When Na2Cu2ZrSe4 [C2/m, monoclinic] is calculated with r²SCAN, the states at the Fermi level per eV per atom of its element (Cu 3d) is 0.054, the states at the Fermi level per eV per atom of its element (Zr 4d) is 0.15 and the states at the Fermi level per eV per atom of its element (Se 4p) is 0.049. When Sc2RhCuIn4 [Amm2, orthorhombic] is calculated with r²SCAN (remark: metallic, and in good metals electrons carry most of the heat), the bulk over shear modulus is 2.52, the longitudinal sound speed is 4.45 km/s, the transverse sound speed is 2.27 km/s, the mean sound speed is 2.54 km/s, the Debye temperature is 279 K and the minimum lattice thermal conductivity is 0.68 W/(m K). We ran r²SCAN on ZrAu3Zn [C2/m] and found that its electrons per atom (filled shells, Zr 4d) is 3.3, its band centre from the Fermi level (filled shells, Zr 4d) is -3.01 eV, its electrons per atom (filled shells, Au 5d) is 9.6, its band centre from the Fermi level (filled shells, Au 5d) is -5.23 eV, its electrons per atom (filled shells, Zn 3d) is 10 and its band centre from the Fermi level (filled shells, Zn 3d) is -7.73 eV. We ran r²SCAN on Rb3YF6 [Fm-3m, cubic] and found that its volume is 21.9 Å³ per atom. When Rb3YF6 (I4/mmm) is measured, the volume is 20.16 Å³/atom (diffraction). We ran MVS on K5AuO2Te [P4/mmm, tetragonal] and found that its calculated band gap is 1.67 eV. We ran r²SCAN+rVV10 on Mg2RhBi5 [Cmcm, orthorhombic] and found that its unscreened plasma energy of free electrons is 3.29 eV, its least unscreened plasma energy over polarisations is 2.77 eV, its lowest plasmon is 14.33 eV, its plasmonic quality −ε1/ε2 at 633 nm is 0.22, its sunlight absorbed by an opaque piece is 37 % and its daylight through a 10 nm film is 19 %. We ran r²SCAN+rVV10 on Sr2ZnBiP [P21/m, monoclinic] (temperature: 300 K) and found that its frequency below which heat is carried (50%) is 32 cm-1 and its frequency below which heat is carried (90%) is 94 cm-1. We ran r²SCAN+rVV10 on melt-quenched amorphous GaZnOx (Ga:Zn = 95:5) (remark: a learned potential made the glass) and found that its harmonic heat capacity (500 K) is 0.586 J/(g K) and its harmonic heat capacity (600 K) is 0.607 J/(g K). We ran MACE-MPA-0 (machine-learned potential) on NbW3Al2N6 [R3] and found that its formation energy is -0.59 eV per atom. When RbIrH2Cl8 [P-1, triclinic] is calculated with r²SCAN+rVV10, the mean Bader basin volume (Rb) is 27.2 Å³, the mean Bader basin volume (Ir) is 13.4 Å³, the mean Bader basin volume (H) is 3.3 Å³ and the mean Bader basin volume (Cl) is 28.0 Å³. We ran r²SCAN+rVV10 on the (310) face of TlTe3 [Im-3m, cubic] and found that its surface energy is 0.22 J/m². When RuS2(100) deposited on CaS(100) is calculated with r²SCAN+rVV10 with HSE06 band edges, the valence offset (film less substrate) is 0.65 eV and the conduction offset (film less substrate) is -1.00 eV. We ran r²SCAN+rVV10 on CsAuThSe3 [Cmcm, orthorhombic] and found that its hole mass (along a) is 0.36 m_e, its hole mass (along c) is 1.4 m_e and its hole mass (along b) is 50 m_e. We ran r²SCAN on La2Ni3PtGa4 [P-4m2, tetragonal] and found that its formation energy is -0.69 eV per atom. When Ni8Zn5HgGe2 [Cmmm, orthorhombic] (biaxial ε∥ = +1.6%, (001) plane) is calculated with r²SCAN, the volume is 12.3 Å³ per atom. When the Zn_Pd defect in CaMgPd2Si2 [P-3m1, trigonal] (site fraction 1/18) is calculated with HSE, the density of states within about 0.4 eV of the Fermi level is 0.339 states/eV per atom.